Computed values

[PBE] La2LuAlO6 in R-3: calculated min. direct gap = 4.384 eV
[r2SCAN] Re3BeAlSi4 in P4/nmm: mass density = 10.26 g/cm^3, cohesive energy = 5.86 eV/atom, N(EF) = 0.07 per eV per atom
[strained cells' levels (r2SCAN, without spin-orbit coupling)] BeO in Pbam, temperature: 300, bands: hse06, carriers: holes, doping: 19: DP constant for holes = 2.8 eV
[r2SCAN, averaged at 300 K] MgZnSi2O6 in C2/c: mean hole effective mass mh* = 3.36 mₑ
[r2SCAN] LiNdBi6 in Fm-3m: mass density = 9.75 g/cm^3, energy above the convex hull of competing phases = 130 meV/atom, N(EF) = 0.54 per eV per atom
[r2SCAN+rVV10] 1T-tantalum carbosulfide: mass density = 9.08 g/cm^3, energy above the convex hull of competing phases = -41 meV/atom, cohesive energy = 7.19 eV/atom, N(EF) = 0.26 per eV per atom
[PBE] half-Heusler MnCoSb in F-43m: largest local moment = 3.14 μB, magnetization = 0.71 T, abs((N_↑ − N_↓)/(N_↑ + N_↓)) at EF = 97 %, energy gain of the FM state over the most stable alternative spin configuration = 116 meV per magnetic atom [lab value: saturation moment per atom 1.4 μB (C1b)]
[CHGNet 0.3.0 (machine-learned potential)] titanium dibromide in Fm-3m: frequency of the lowest Γ-point optical mode (negative values denote imaginary frequencies) = 99.61 1/cm
[Boltzmann equation in PET-OMat (on a structure that the potential relaxed and DFT didn't)] NaTi2Ni3Sb3 in Imm2, temperature: 300: average lattice thermal conductivity at 300 K from the Boltzmann transport equation with a machine-learned potential = 6.40 W m-1 K-1, largest principal value of the lattice thermal conductivity tensor at 300 K (machine learning interatomic potential, phonon BTE) = 7.30 W m-1 K-1, MLIP-BTE phonon thermal conductivity at 300 K, minimised over all directions = 5.20 W m-1 K-1, lattice thermal conductivity anisotropy ratio κ_max/κ_min at 300 K (BTE, machine-learned potential) = 1.39, mean lattice contribution to the thermal conductivity at 300 K with all elements monoisotopic (Boltzmann equation, machine-learnt potential) = 6.40 W m-1 K-1, average fractional linewidth Γ/ω at T = 300 K from the phonon BTE with an ML potential = 0.8 %
[PBE] vanadium mononitride in P-6m2, on the lattice of TaN: elastic tensor component C33 = 404.2 GPa, elastic tensor component C44 = 97.10 GPa, Poisson's ratio (Voigt–Reuss–Hill average) = 0.052, vL (polycrystal) = 7.092 km/s, polycrystalline transverse sound velocity = 4.877 km/s, elastic Debye temperature θD = 712.0 K [lab value: VN (Fm-3m): Poisson's ratio 0.256 (film, VRH average of measured elastic constants); unstrained VN (NaCl type, Fm-3m): Debye temperature 527 K (298 K, diffraction, X-ray Debye-Waller factors)]
[HSE06] HgBeF4 in I41/a: calculated E_gap = 4.7 eV
[PBEsol] Rb2TlPb3F9 in P31m: mass density = 6.69 g/cm^3